Reported measurements

Experiment gives Tl4PbTe3 (tetragonal, I4/mcm, Z = 4, X-ray diffraction) a unit-cell volume of 1020 Å³.

Experiments find that U (γ, bcc, Im-3m, 2 atoms per cell, 1073 K, from linear fit to measured data) has a unit-cell volume of 44.14 Å³.

Experiment gives CsClO4 (cubic KClO4 type, F-43m, Z = 4, form stable above about 220 C) a unit-cell volume of 506.3 Å³.

Experiments find that SiO2 (rutile, P42/mnm, Z = 2, 300 K) has a unit-cell volume of 46.5 Å³.

Experiments find that Co2MnSi (Fm-3m, 16 atoms per cell, bulk) has a unit-cell volume of 180.7 Å³.

Experiment gives B (γ, tP50, P42/nnm, 50 atoms per cell, 298 K) a unit-cell volume of 389.3 Å³.

Experiment gives Sr5P3O12F (P63/m, 42 atoms per cell, diffraction) a unit-cell volume of 590.1 Å³.

Experiment gives GaPd (P213, Z = 4, 295 K, Guinier powder X-ray diffraction) a unit-cell volume of 117.4 Å³.

Experiment gives LaPd2Ge2 (CeAl2Ga2 type, I4/mmm, 10 atoms per cell) a unit-cell volume of 189.4 Å³.

Experiment gives C9H5S (P21/c, Z = 4, 120 K, diffraction) a unit-cell volume of 632.7 Å³.

Experiments find that LaOs4B4 (NdCo4B4 type, P42/n, 18 atoms per cell, X-ray diffraction) has a unit-cell volume of 231.6 Å³.

Experiment gives Ta5Si3 (Mn5Si3 type, P63/mcm, 16 atoms per cell, Nowotny phase) a unit-cell volume of 251.3 Å³.

Experiment gives FeCoSn (P63/mmc, Z = 2, polycrystal, 295 K, powder X-ray diffraction) a unit-cell volume of 78.35 Å³.

Experiments find that Te (A8, P3121, 3 atoms per cell) has a unit-cell volume of 102.2 Å³.

Experiment gives Cr (A12 (αMn type), I-43m, 58 atoms per cell) a unit-cell volume of 666.5 Å³.

Experiment gives Nb3Se12I (P4/mnc, Z = 4, experimental cell quoted from earlier structure determination) a unit-cell volume of 1723 Å³.

Experiment gives Ag2SrV4O12 (P4/nbm, Z = 2, powder diffraction) a unit-cell volume of 562.2 Å³.

Experiment gives Be (β (bcc), Im-3m, 2 atoms per cell, phase stable above 1523 K) a unit-cell volume of 16.61 Å³.

Experiment gives DyMn2 (MgCu2 type, Fd-3m, Z = 8, X-ray diffraction) a unit-cell volume of 434.3 Å³.

Experiment gives BN (hexagonal, graphite-like, P63/mmc, Z = 2) a unit-cell volume of 36.24 Å³.

Experiments find that ScNi4In (MgCu4Sn type, F-43m, 24 atoms per cell) has a unit-cell volume of 324.5 Å³.

Experiments find that Bi4Ge3O12 (I-43d, Z = 4, X-ray diffraction) has a unit-cell volume of 1162 Å³.

Experiment gives Ba10(PO4)6Cl2 (apatite, P63/m, Z = 1) a unit-cell volume of 700.8 Å³.

Experiments find that Mn7C3 (Pnma, 40 atoms per cell, 298 K, diffraction) has a unit-cell volume of 378.3 Å³.